Within r2SCAN with spin–orbit coupling, NaSi3As3 in Pbam is found to have a magnitude of the valence-band spin splitting of 0.00 meV, a VB spin-splitting coefficient α of 0.00 eV Å, a magnitude of the conduction-band spin splitting of 0.00 meV and a spin-splitting coefficient α for conduction electrons of 0.00 eV Å.

Y₃Ni₂Ge₂ in No. 71 was studied in r²SCAN, where its mean Bader effective charge Q_B of Y equals 1.65 e, its mean Bader effective charge Q_B of Ni equals -0.91 e and its mean Bader effective charge Q_B of Ge equals -1.56 e.

Ta₂HfC₂Si in No. 107 was studied in r2SCAN+SOC, where its N(E) within ~0.2 eV of E_F equals 0.315 states/eV per atom.

Li on Zn's site in Mg3ZnSe4 in P-43m was studied in r2SCAN+rVV10 with HSE06 band edges (remark: further charges may be stable), where its zero-phonon line for electron capture in charge state 0 equals 2.44 eV, its lattice relaxation energy for electron capture by the 0 charge state equals 0.73 eV, its average vibrational quantum for electron capture by a centre of charge 0 equals 26 meV, its lower limit of the Huang-Rhys parameter for electron capture at q = 0 equals 27.4, its classical energy barrier to non-radiative electron capture by the defect in charge state 0 equals 1.01 eV and its photoluminescence peak energy for radiative recombination of a conduction-band electron with the defect in charge state 0 equals 1.71 eV.

Within HSE, Zr₃Br₄Cl₂ in No. 156 is found to have a calculated E_g^dir of 1.81 eV and a calculated band gap with SOC of 1.01 eV.

Within r2SCAN+rVV10 shifted to the HSE06 gap, C₁₂H₁₀O₂S₂ in No. 14 is found to have an index of refraction at 589 nm for light polarized 44° from the c-axis of 1.77, a refractive index at 589 nm for light polarized along b of 1.97 and a refractive index at 589 nm for light polarized at 27° to a of 2.06.

NiAs-type MgSe in No. 194 was studied in r2SCAN+SOC, where its calculated VBM–CBM gap equals 3.00 eV. Measurements on MgSe (zinc blende, F-43m) find a band gap of 4.05 eV (300 K).

Within r2SCAN+rVV10, NiCr2Te6 in P-31m is found to have a nickel electric field gradient (V_zz) of 1.02 ×10²¹ V/m², a Ni quadrupolar asymmetry parameter η_Q of 0.00, an abs(C_Q) for Ni of 4.00 MHz, a highest NQR transition frequency for Ni of 2.00 MHz, a chromium electric field gradient (V_zz) of 0.90 ×10²¹ V/m² and a Cr quadrupolar asymmetry parameter η_Q of 0.00.

Within HSE, Cs₂LiRuCl₆ in No. 164 is found to have a calculated E_g^dir of 2.12 eV.

Within HSE, a Cl atom occupying a N lattice site (next to 6 Hf) in Hf₃ZrCN₂ in No. 160 (1 in every 8 substituted) (remark: doubtful: it includes the strain energy of another functional's geometry) is found to have a substitution energy E_sub of 3.75 eV.

Pnma Ni2Si(100) on C2/c Y2SiO5(20-1) was studied in r2SCAN+rVV10 (remark: this method failed a lab check: work of separation), where its work of separation per unit area equals 1.16 J m-2.

Rb₂KGaAs₂ in No. 72 was studied in r2SCAN+rVV10 shifted to the HSE06 gap, where its calculated energy difference ΔE (absorption onset minus band gap) equals 0.25 eV, its direct absorption onset at α = 10 μm⁻¹ equals 2.13 eV, its direct absorption coefficient at 589 nm equals 8.9 per μm and its ideal solar cell efficiency η (thickness L = 0.5 μm, direct absorption) equals 25.6 %.

Ba₂Bi₂O₅(011) on a ScN(100) substrate was studied in r2SCAN+rVV10, where its work of separation per unit area equals 0.87 J m-2, its minimum distance across the interface d_min equals 2.08 Å and its interface dipole (ID) equals -1.07 eV.

Nb2Co3Ru3 in Pmmm was studied in r²SCAN, where its ρλ along the worst axis equals 16.0 ×10⁻¹⁶ Ω m².

Within r2SCAN with spin–orbit coupling, Ba₂CrH₆ in No. 225 is found to have a m_L(Cr) with spins along the a direction of -0.021 μ_B.

Within r²SCAN, SrMgPdCu in No. 160 is found to have an absorption cross section per unit volume of a small sphere in water from 400 to 700 nm of 34 μm²/μm³ and an absorption cross section per unit volume of a small sphere in water from 700 to 1350 nm of 6.6 μm²/μm³.

Ca5Si3 on Si(001), with segregated Pd was studied in r2SCAN with HSE06 band edges (remark: this method failed its lab check), where its electron barrier height equals 0.73 eV and its hole barrier height equals 0.39 eV.

Within r2SCAN+D3(BJ), AgCuAl₄ in No. 123 is found to have an E_f of -0.08 eV per atom.

Within r2SCAN+rVV10, SnS(100) on a SrTiO₃(110) substrate is found to have a work of separation per unit area of 0.457 J m-2, a minimum distance across the interface d_min of 2.31 Å and an interface dipole (ID) of 0.130 eV.

A Cu atom occupying a Ge site in Ge₃₃.₃₃O₆₆.₆₇ glass (avg. over sites) was studied in HSE (remark: this method missed its lab check; a learned potential made the glass), where its vertical defect level above E_v, charge state -2 to -1 equals 2.34 eV and its vertical trap depth below the conduction band edge for q = -2 → -1 equals 2.90 eV.

Li2SeO4 in R-3 was studied in r²SCAN (remark: without LO-TO splitting), where its highest Γ-point phonon frequency equals 917 cm^-1.

Within r²SCAN, SrAuIn₃ in No. 107 is found to have an electron-phonon coupling parameter λ_ep of 0.44, a partial λ of the lowest three phonon branches relative to λ_tot of 39 %, a superconducting critical temperature T_c of 0.29 K, an anisotropic T_c of 0.30 K, a McMillan T_c of 0.35 K and an Allen-Dynes superconducting critical temperature of 0.35 K.

Within QSGW, Ba₂BiNbO₆ in No. 12 (+1.6% uniaxial strain parallel to [001]) is found to have a calculated smallest direct gap of 3.755 eV. Experiment gives Ba2BiNbO6 (double perovskite, R-3) a smallest direct gap of 3.24 eV (film, UV-vis transmission and reflection).

Within MS-B86bl, PtNi₄In in No. 187 is found to have a magnetic moment of 0.17 μ_B/atom.

Within r²SCAN, V₆Si₅ in No. 72 is found to have a bulk elastic modulus of 179 GPa.

Fe₂GaSi in No. 123 was studied in r²SCAN, where its unscreened Drude plasma energy equals 5.19 eV, its smallest principal value of unscreened ħω_p equals 4.87 eV, its energy of the lowest-lying plasmon equals 22.19 eV, its solar absorptance of an opaque sample equals 49 %, its fraction of daylight transmitted by a 10-nm-thick film equals 26 % and its spectral width of the indefinite-permittivity range equals 0.00 eV.

Within HSE, KBeScS₃ in No. 63 is found to have a calculated E_g^dir of 3.17 eV and a calculated band gap with SOC of 3.08 eV.

Zr substituting for Ni at the NiSi(001)/Si(001) interface (at a coverage of 1.12 × 10¹⁴ atoms cm⁻²) was studied in r²SCAN (remark: another sort of site lies lower; an idealized interface; this method failed its lab check), where its n-type Schottky barrier height equals 0.58 eV and its Φ_Bp equals 0.20 eV.

SrCo₂Si₂ in No. 70 was studied in r²SCAN, where its ρλ along the worst axis equals 23.8 ×10⁻¹⁶ Ω m².

Y₂MoO₆ in No. 142 (evaluated at temperature T = 300 K) was studied in r²SCAN, where its phonon frequency below which 50% of the heat is carried equals 157 cm^-1 and its phonon frequency below which 90% of the heat is carried equals 490 cm^-1.

Within r2SCAN+U, Cu₃Fe₄AmO₁₂ in No. 204 is found to have a magnetic moment of 0.00 μ_B/atom.

Sc₂Zn₁₆Al in No. 160 was studied in r²SCAN, where its average volume per atom equals 15.0 Å3/atom.